How well do first-principles methods describe cubic UO2?

Volume: calculated: optB88-vdW 13.28 Å³/atom; DFT (LDA) 12.53 Å³/atom; DFT (PBEsol) 12.77 Å³/atom; PBE0 13.58 Å³/atom; PET-OMat (a learned potential that was trained on PBE), at its own relaxed structure and not DFT's 13.27 Å³/atom; r2SCANh 13.63 Å³/atom; r2SCAN+U 13.76 Å³/atom; DFT (r2SCAN) 13.63 Å³/atom; DFT (PBE) 13.26 Å³/atom; hybrid DFT (HSE06) 13.55 Å³/atom; MACE-MPA-0 (a learned potential that was trained on PBE), at its own relaxed structure and not DFT's 13.19 Å³/atom; r2SCAN+U, at 300 K with vibrations 13.9 Å³/atom; r2SCAN+D4 13.55 Å³/atom; AM05 12.77 Å³/atom | experiment: 13.63 Å³/atom (diffraction)
C44: calculated: r2SCAN+D4 68.2 GPa; vdW-DF3-opt2 76.1 GPa; DFT (PBE) 67.1 GPa; BLYP 58.8 GPa; BEEF-vdW 57.8 GPa; B3LYP 62.3 GPa; PBE+D3 72.2 GPa; r2SCANh 68 GPa; optB88-vdW 71.5 GPa; rev-vdW-DF2 74.9 GPa; DFT (LDA) 87.3 GPa; DFT (r2SCAN) 66.2 GPa; revPBE+D3 70.6 GPa; DFT (PBEsol) 78.9 GPa | experiment: 64.1 GPa (single crystal, 300 K); 62 GPa (fluorite, single crystal, 298 K); 59.7 GPa (experiment of Fritz)
Lattice constant a: calculated: AM05 5.351 Å; DFT (r2SCAN) 5.469 Å; revPBE+D3 5.39 Å; r2SCAN+D4 5.457 Å; DFT (PBE) 5.419 Å; PBE0 5.462 Å; vdW-DF-cx 5.372 Å; B3LYP 5.523 Å; DFT (LDA) 5.318 Å; DFT (PBEsol) 5.352 Å; hybrid DFT (HSE06) 5.458 Å; optB86b-vdW 5.394 Å; r2SCAN0 5.46 Å; HSE06+D3 5.419 Å | experiment: 5.47 Å (cubic); 5.48 Å (fluorite, X-ray diffraction)
Electronic dielectric constant: calculated: r2SCAN+U shifted to the HSE06 gap 5.03 | experiment: 5.1 (optical reflectivity); 5.3 (298 K)
Bulk modulus: calculated: vdW-DF3-opt2 213 GPa; vdW-DF-cx 218 GPa; r2SCAN+D3 203 GPa; r2SCAN+U 204 GPa; PET-OMat, Reuss's bound at 300 K, on a structure that the potential relaxed and DFT didn't 178 GPa; BEEF-vdW 179 GPa; rev-vdW-DF2 211 GPa; HSEsol 223 GPa; DFT (LDA) 237 GPa; revPBE+D3 204 GPa; AM05 218 GPa; DFT (PBE) 200 GPa; DFT (r2SCAN) 200 GPa; DFT (PBEsol) 221 GPa | experiment: 207 GPa (uraninite, isothermal, static compression); 204 GPa (fluorite, ceramic, 300 K, corrected to full density, sound speeds); 208.9 GPa (fluorite, 296 K, adiabatic, from single-crystal constants, ultrasonic pulse); 212.7 GPa (single crystal, ultrasonic)
C12: calculated: DFT (PBE) 114 GPa; PBE+D3 121 GPa; rev-vdW-DF2 124 GPa; r2SCANh 120 GPa; DFT (r2SCAN) 114 GPa; r2SCAN+rVV10 118 GPa; revTPSS 125 GPa; BLYP 103 GPa; r2SCAN+D3 117 GPa; revPBE 104 GPa; vdW-DF3-opt2 126 GPa; DFT (PBEsol) 133 GPa; DFT (LDA) 146 GPa; optB88-vdW 121 GPa | experiment: 121 GPa (single crystal, 300 K)